Formula  Symmetry  Case  Method  Remark  V/N [Å³ per atom]  experiment
Pb3H4Br2  P-3m1  -  DFT (r2SCAN)  -  21.9  -
C₂H₄N₄  P2₁/c  at a pressure of 1 GPa  HSE06+D3(BJ)  -  9.9  C2H4N4 (P21/c) at ambient pressure: volume 10.71 Å³/atom (200 K, diffraction)
SiB6  R-3m  -  DFT (r2SCAN)  -  9.2  SiB6 (Pm-3m): volume 10.06 Å³/atom (diffraction)
LiSr4B3N6  Im-3m  -  r2SCAN+rVV10  -  14.6  volume 14.80 Å³/atom (diffraction)
Ti6ZnSn  P4/mmm  +1.5% biaxial strain in the (001) plane  PET-MAD-S 1.6 (machine-learned potential)  -  17.2  -
Y₄TeSe₃At₄  Cm  -  rVV10  -  36.3  -
Ca₂CoAlO₅  P1  -  r2SCAN+U  -  11.8  -
CmCl₅  P1̄  -  r2SCAN+rVV10  -  29.4  -
GeSi₇  R3m  -  DFT (PBEsol)  -  20.3  -
Sc₂Ga₃Al  Fmmm  -  DFT (r2SCAN)  -  17.6  -
CuCrO2  Cmcm  +3% uniaxial strain along [100]  DFT (PBEsol)  -  10.6  unstrained CuCrO2 (R-3m): volume 10.91 Å³/atom (diffraction)
Zr3S  P6322  -  SevenNet-0 (machine-learned potential)  doubtful: it relaxed to a cell whose proportions differ from the given one's by over 8%  22.0  -
LaNiZnGa₂  Imm2  -  DFT (r2SCAN)  -  18.6  -
Li₂FeF₅  Cmcm  -  r2SCAN+U  -  11.6  -
CoNi2GeH  P4/mmm  -  DFT (r2SCAN)  -  9.2  -
Na2GeBr2Cl2  Cmmm  -  DFT (PBEsol)  -  26.5  -